With PET-MAD-S 1.6 (machine-learned potential), we obtain for AlBaGeH (P3m1) (under 2 GPa) a volume of 21 Å³ per atom. As measured, AlBaGeH (P3m1) at ambient pressure has a volume of 21.32 Å³/atom (300 K, diffraction).
Calculations on Co8Mn5Ge3 (Cmmm) with r²SCAN yield a volume of 11 Å³ per atom.
Calculations on HgSrO2 (R-3m) ((0001)-plane biaxial strain: +1.5%) with LDA yield a volume of 19 Å³ per atom. As measured, unstrained HgSrO2 (P3221) has a volume of 20.14 Å³/atom (diffraction).
With r²SCAN+rVV10, we obtain for Ba3Pt2Sb2 (R-3m) a volume of 37 Å³ per atom.
With PBE+D3(BJ), we obtain for CsCl-type AuLu a volume of 21 Å³ per atom. In the lab, it shows a volume of 21.35 Å³/atom (diffraction).
With r²SCAN, we obtain for NaLi2Cl3 (Cmc21) a volume of 23 Å³ per atom.
Calculations on Pt6GeSi2 (P-62m) with MACE-MPA-0 (machine-learned potential) yield a volume of 15 Å³ per atom.
Calculations on TlNi2P2 (I4/mmm) with r²SCAN yield a volume of 18 Å³ per atom.
With GGA-PBE, we obtain for hexagonal close-packed Al a volume of 17 Å³ per atom. Experiment gives Al (Fm-3m) a volume of 16.60 Å³/atom (diffraction).
Calculations on HfGe3O8 (Immm) with GGA-PBEsol yield a volume of 10 Å³ per atom.
Calculations on In3Li2 (P4/mmm) with r²SCAN yield a volume of 21 Å³ per atom.
Calculations on SnCsBr3 (I4/mcm) with r²SCAN+rVV10 yield a volume of 38 Å³ per atom.
With r²SCAN, we obtain for cubic MgRbF3 a volume of 13 Å³ per atom.
With GGA-PBE, we obtain for SnFeHf (Pnma) a volume of 18 Å³ per atom.
Calculations on Hf3H2S2 (R-3m) with GGA-PBEsol yield a volume of 13 Å³ per atom.
With r²SCAN, we obtain for NbS (P-6m2) a volume of 16 Å³ per atom. Measurements on NbS (P63/mmc) find a volume of 15.42 Å³/atom (diffraction).